1. MgO6V2 [C2/m], under uniaxial strain of -1.2% in the [100] direction: MACE-MPA-0 (machine-learned potential) (remark: doubtful: a label or description may not fit the structure that was computed) atomic volume 14 A^3/atom; vs experimental value: unstrained MgO6V2 (C2/m): volume 11.28 Å³/atom (diffraction)
2. γ-Ba4O9Ta2 [P6_3/m]: r²SCAN+D3(BJ)-ATM atomic volume 18 A^3/atom; vs experimental value: volume 17.83 Å³/atom (diffraction)
3. MgCdTeS [Cm]: PBEsol atomic volume 28 A^3/atom
4. ordered Cd0.8Hg0.2O [C2/m]: PBEsol atomic volume 13 A^3/atom
5. B6Mg3Rh8 [Fmmm]: r²SCAN atomic volume 13 A^3/atom
6. AgCl6Fr2In [Fm-3m]: HSEsol atomic volume 29 A^3/atom
7. SSe2Sr3 [P-3m1]: r²SCAN atomic volume 30 A^3/atom
8. KLaO6Ti2 [C2/m]: PBEsol atomic volume 17 A^3/atom